Simulation summary

## BaSr3Au4 (space group Im-3m)
DFT (r2SCAN) results
real part of the relative permittivity at 633 nm: -3.3
imaginary relative permittivity (2nk) at 633 nm: 6.0

## C4H6O6 (space group P21)
r2SCAN+rVV10 results
atomic volume: 8 Å3/atom
experimental value: volume 8.66 Å³/atom (100 K, diffraction)

## AlSr (space group #63)
DFT (r2SCAN) results
atomic volume: 34 Å3/atom

## Rh<sub>4</sub>YGe<sub>2</sub> (space group #136)
DFT-PBEsol results
lowest zone-center optical phonon frequency (negative if imaginary): 83.25 cm^-1

## SrCuGe3 (space group I4mm)
PET-OMat-S (machine-learned potential) results
lowest zone-center optical phonon frequency (negative if imaginary): 89.64 cm^-1

## InPtTa (space group #216)
DD-r2SCANH results
theoretical energy band gap: 1.4 eV

## GaCo<sub>2</sub>MnN (space group #123)
DFT (r2SCAN) results
Drude plasma energy ħΩ_p: 3.60 eV
RMS Fermi velocity: 3.24 ×10⁵ m/s
ρ<sub>0λ</sub> product: 13.3 ×10⁻¹⁶ Ω m²
plasma frequency along the direction where it is lowest: 3.08 eV
Drude plasma energy (maximum over directions): 4.47 eV
ρ × λ (best axis): 8.22 ×10⁻¹⁶ Ω m²

## YN(100)/Li<sub>2</sub>AgSb(100) heterointerface
r2SCAN+rVV10 with HSE06 band edges results
valence band offset of YN with respect to Li<sub>2</sub>AgSb: -0.80 eV
conduction band offset of YN with respect to Li<sub>2</sub>AgSb: -0.40 eV

## PtSe4 (space group P21/c)
r2SCAN+rVV10 results
real part of the relative permittivity at 633 nm: 17
imaginary relative permittivity (2nk) at 633 nm: 15

## Al<sub>3</sub>Ga<sub>2</sub>La (space group #12)
DFT (r2SCAN) results
imaginary dielectric function ε<sub>2</sub> (interband only) at 3 eV: 19
imaginary dielectric function ε<sub>2</sub> (interband only) at 5 eV: 6.7

## magnesium polonide (MgPo) (space group #216), (110) face
r2SCAN+rVV10 results
surface ionization potential: 5.7 eV

## K3CaPu2O6 (space group C2/m)
DFT (r2SCAN) results
magnitude of the Pu spin magnetic moment with spin-orbit coupling: 3.84 μB
net spin magnetisation including spin-orbit coupling: 8.70 μB per formula unit

## GaBe<sub>2</sub>CuSe<sub>4</sub> (space group #121), at 600 K
DFT (r2SCAN) results
single-grain lattice thermal conductivity κ<sub>l</sub> (a axis, 100 nm grain): 4.6 W m-1 K-1
κ<sub>L</sub> ∥ b (within one 100 nm grain): 4.6 W m-1 K-1
intragranular κ<sub>lat</sub> along the c axis (grain size 100 nm): 3.3 W m-1 K-1

## Bi<sub>2</sub>K<sub>2</sub>RbCs<sub>3</sub> (space group #156)
r2SCAN+rVV10 results
remark: may be too low, without LO-TO splitting
max. phonon frequency: 114 cm^-1

## V<sub>3</sub>B<sub>2</sub>(100) on top of CaSc<sub>2</sub>O<sub>4</sub>(100)
r2SCAN+rVV10 results
shortest interatomic distance across the interface: 1.88 angstrom
interfacial dipole energy: 1.94 eV

## MnPrGeO<sub>5</sub> (space group #2), at 600 K
r2SCAN+U results
frequency at which the normalised accumulated lattice thermal conductivity reaches 50%: 57 cm^-1
frequency at which the normalised accumulated lattice thermal conductivity reaches 90%: 263 cm^-1